First-principles data

Task: estimate the PBEsol result for A-type yttrium oxide (+2.25% uniaxial strain along [1-100]).
Answer: lowest optical phonon frequency at Γ (imaginary shown as negative) 139.5 cm-1, κ_l,avg (300 K) 5.261 W/(m K), κ_ph ∥ c at room temperature 5.305 W/(m K) and orientation-averaged phonon thermal conductivity at room temperature for isotopically pure material 5.263 W/(m K)
Experiment gives Y2O3 (bixbyite, Ia-3) a thermal conductivity of 13.6 W/(m K) (303 K, undoped). Experiment gives unstrained Y2O3 (Ia-3) a thermal conductivity of 12.8 W/(m K) (295 K).

Task: estimate the r2SCAN+D4 result for Sb2Se2S (R-3m).
Answer: bulk modulus B_0 33 GPa

Task: estimate the r2SCAN+rVV10 shifted to the HSE06 gap result for ZnIn2Po4 (I-4, tetragonal).
Answer: calculated absorption onset energy minus bandgap 0.11 eV, direct absorption onset at α = 10 μm⁻¹ 1.90 eV, linear absorption coefficient (direct transitions, 589 nm) 32 per μm and ideal solar cell efficiency for a 0.5 μm thick absorber with direct absorption only 17.8 %

Q: What does PET-OMat-S (machine-learned potential) give for In2AlBAs4 (Amm2, orthorhombic)?
A: The lowest optical phonon frequency at Γ (imaginary shown as negative) is 41.85 cm-1.